First-principles data

formula	symmetry	system	method	remark	result	experimental value
Cd2P2O7	P-1	electrons	r2SCAN+SOC	-	Seebeck coefficient S at T = 600 K and doping concentration 1e+18 cm⁻³ -477 μV K⁻¹; Seebeck coefficient S at T = 600 K and doping concentration 1e+19 cm⁻³ -282 μV K⁻¹; Seebeck coefficient S at T = 600 K and doping concentration 1e+20 cm⁻³ -112 μV K⁻¹	-
Cu5Zn2Al2	C2/m	-	DFT (r2SCAN)	-	second-order elastic constant C44 113 GPa; second-order elastic constant C55 68.1 GPa; second-order elastic constant C66 114 GPa; second-order elastic constant C15 -10.6 GPa; second-order elastic constant C25 5.9 GPa; second-order elastic constant C35 2.4 GPa	-
O0.4545Si0.3636N0.1818 glass	-	interstitial C atom (C_i), site-averaged	hybrid DFT (HSE06)	this method missed its lab check in oxides; a learned potential made the glass; HSE06 spreads holes too much in silica	ε_vert(+2→+1) − E_VBM 3.38 eV; vertical (Franck–Condon) +2 → +1 transition level below the CBM 2.15 eV; ε_vert(+1→0) − E_VBM 3.35 eV; vertical (Franck–Condon) +1 → 0 transition level below the CBM 2.05 eV; ε_vert(0→+1) − E_VBM 0.25 eV; vertical (Franck–Condon) 0 → +1 transition level below the CBM 5.34 eV	-
BaNiP2O7	P-1	-	r2SCAN+U	without LO-TO splitting	maximum zone-center phonon frequency (no LO-TO splitting) 1217 cm-1	-
Sr2Pt4ZnAs3	P-4m2	-	DFT (r2SCAN)	-	mean Bader charge on strontium atoms 1.44 e; mean Bader charge on platinum atoms -0.79 e; mean Bader charge on zinc atoms 0.44 e; mean Bader charge on arsenic atoms -0.06 e	-
K3HCl2	Immm	-	r2SCAN+rVV10	-	mean Bader charge on potassium atoms 0.83 e; mean Bader charge on hydrogen atoms -0.79 e; mean Bader charge on chlorine atoms -0.85 e	-
Nb2Te4O13	P-1	-	r2SCAN shifted to the HSE06 gap	-	index of refraction at 58° to the b-axis for a wavelength of 589 nm 2.13; refractive index n for 589 nm light polarised at 32° to the c axis 2.25; refractive index n at 16° from [100] (λ = 589 nm) 2.32	-
MnIr2Se4	C2/m	-	DFT (r2SCAN)	-	maximum magnetic moment on an individual atom 4.26 μ_B; saturation magnetisation μ_0M_s 0.00 T; min(E_non-FM) − EFM -28 meV per magnetic atom	-
SnSiO4	Cmmm	uniaxially strained by +1% along [001]	DFT (r2SCAN)	without LO-TO splitting	maximum zone-center phonon frequency (no LO-TO splitting) 857 cm-1	-
wurtzite BeO	P63mc	vacancy of O next to a vacancy of O	PBE0	v_O–v_O(-4) may not be converged	binding energy (V_O^{2-} + V_O^{2-} -> (V_O–V_O)^{4-}, > 0 is attractive) 0.65 eV	-
Cu6GaSi	P-6m2	-	DFT (r2SCAN)	-	per-atom electron population of the occupied Cu(3d) states 9.7; occupied Cu 3d band center relative to the Fermi level -3.53 eV; per-atom electron population of the occupied Ga(4s) states 1.4; occupied Ga 4s band center relative to the Fermi level -7.34 eV; per-atom electron population of the occupied Ga(4p) states 2.9; occupied Ga 4p band center relative to the Fermi level -4.10 eV	-
tetragonal BaZrN2(001) on cubic CoAl2O4(100)	-	-	r2SCAN+rVV10	-	closest atomic contact across the interface 1.88 angstrom; interfacial dipole -3.60 eV	-
InAl2Sb3	Cc	Mg dopant on an Al site (MgAl), 4a position (0.0, 0.25, 0.5), optimal growth conditions for forming this defect	r2SCAN+rVV10 with HSE06 band edges	-	formation energy at the VBM for charge state 0 0.89 eV; formation energy at the VBM for charge state -1 0.92 eV	-
Ti11Co4Ga9	Cmmm	-	DFT (r2SCAN)	-	bulk modulus B 139 GPa	-
B1 ScP	-	-	HSE06+SOC	-	electrical conductivity per relaxation time σ/τ of the undoped material at 300 K 130 ×10¹⁸ per Ω m s; electrical conductivity per relaxation time σ/τ of the undoped material at 600 K 130 ×10¹⁸ per Ω m s; electrical conductivity per relaxation time σ/τ of the undoped material at 900 K 130 ×10¹⁸ per Ω m s	-
LaSc2Co	P4/mmm	-	r2SCAN+SOC	-	Co orbital magnetic moment (spin quantization axis along c) 0.043 μ_B; orbital moment of La for a-axis magnetisation -0.002 μ_B; orbital moment of Sc for a-axis magnetisation -0.004 μ_B	-
Tl2Ti4O9	C2/m	-	DFT (r2SCAN)	-	per-atom electron population of the occupied Tl(6s) states 1.8; DOS-weighted average of E − E_VBM over occupied Tl 6s states -2.73 eV; per-atom electron population of the occupied Tl(6p) states 0.6; DOS-weighted average of E − E_VBM over occupied Tl 6p states -2.79 eV; per-atom electron population of the occupied Ti(3d) states 2.0; DOS-weighted average of E − E_VBM over occupied Ti 3d states -3.14 eV	-
MoCr2C	Cmcm	-1.5% uniaxial strain along [100]	DFT (r2SCAN)	-	electronic density of states near the Fermi level (within about 0.2 eV) 0.707 states/eV per atom; energy difference ΔE with respect to the unstrained lattice 2.887 meV atom⁻¹; axial stress under uniaxial loading (tensile positive) -5.599 GPa	-
Np2O2Te	I4/mmm	-	DFT (r2SCAN)	-	E_above_hull 0.0 meV atom⁻¹; cohesive energy 6.27 eV/atom; density 10.11 g/cm^3; ΔEf with SOC -2.858 eV/atom	-
Y3GaS6	Cmc2_1	vanadium dopant on a Ga site	hybrid DFT (HSE06)	-	(2+/+) thermodynamic transition level above the valence band edge 0.30 eV; (2+/+) thermodynamic transition level below the conduction band edge 2.79 eV; (+/0) thermodynamic transition level above the valence band edge 0.75 eV; donor ionization energy (+/0) 2.34 eV; acceptor ionization energy (0/−) 2.24 eV; (0/−) thermodynamic transition level below the conduction band edge 0.85 eV	-
Si5Ge3Sn2	Imm2	neutral Ge-on-Sn antisite (GeSn) (next to 2 Ge and 2 Si), calculated in a cell of 30 atoms	DFT (r2SCAN)	-	average outward displacement of the defect's nearest neighbors -0.134 angstrom; largest host-atom relaxation distance 0.135 angstrom	-
CaHfSi2O7	C2	-	DFT (r2SCAN)	-	bulk modulus B 152 GPa	-
Cs2Pu3O8(TeO3)2	P-1	-	r2SCAN+U	-	mean Bader charge on cesium atoms 0.92 e; mean Bader charge on plutonium atoms 2.76 e; mean Bader charge on tellurium atoms 2.34 e; mean Bader charge on oxygen atoms -1.06 e	-
C2H6MnO6P2	P-1	-	r2SCAN+rVV10	-	E_above_hull 34 meV atom⁻¹; cohesive energy 4.68 eV/atom; density 2.52 g/cm^3	-
La4Y3ScS8	R-3m	-	DFT (r2SCAN)	-	bare plasma frequency ωpl 5.05 eV; square root of the mean-square Fermi velocity 6.90 ×10⁵ m/s; resistivity–mean free path product (ρλ) 14.0 ×10⁻¹⁶ Ω m²; min. plasma freq. 4.97 eV; maximum plasma energy ħω_p 5.20 eV; ρλ product along the best axis 13.1 ×10⁻¹⁶ Ω m²	-
SrMnSn	P4/nmm	-	DFT (r2SCAN)	may be too low, without LO-TO splitting	maximum phonon wavenumber 191 cm-1	-
ZnTe	P6_422	uniaxially strained by -2.4% along [1-100]	bond-order (force field)	doubtful: it relaxed to a cell whose proportions differ from the given one's by over 8%	volume 24.4 Å³/atom	unstrained ZnTe (F-43m): volume 28.22 Å³/atom (diffraction)
VCuSn2	P4/nmm	-	DFT (r2SCAN)	-	absolute value of eQV_zz/h at the copper nucleus 1.49 MHz; highest Cu NQR frequency 0.744 MHz	-
PdAg5Au6	C2/m	-	DFT (r2SCAN)	-	palladium 4d density of states at the Fermi energy per eV per palladium atom 0.25; silver 4d density of states at the Fermi energy per eV per silver atom 0.038; gold 5d density of states at the Fermi energy per eV per gold atom 0.087	-
Nb2NiRuSn2	I-42d	B dopant on a Sn site (BSn), at the allowed chemical potentials that minimize its formation energy	r2SCAN with HSE06 band edges	further charges may be stable	formation energy at the VBM for charge state +1 3.69 eV; formation energy at the VBM for charge state 0 4.02 eV; formation energy at the VBM for charge state -1 4.18 eV	-
Ca5MgTe6	C2/m	N dopant on a Te site (NTe), 4i site, fractional coordinates 0.26, 0, 0.74, growth regime where this defect forms most readily	r2SCAN+rVV10 with HSE06 band edges	-	formation energy at the VBM for charge state +2 3.37 eV; formation energy at the VBM for charge state -1 3.94 eV	-
Ca4Hf4O11	Pm	-	DFT (r2SCAN)	-	E_above_hull 68 meV atom⁻¹; cohesive energy 6.89 eV/atom; density 6.86 g/cm^3; ΔEf with SOC -3.465 eV/atom	-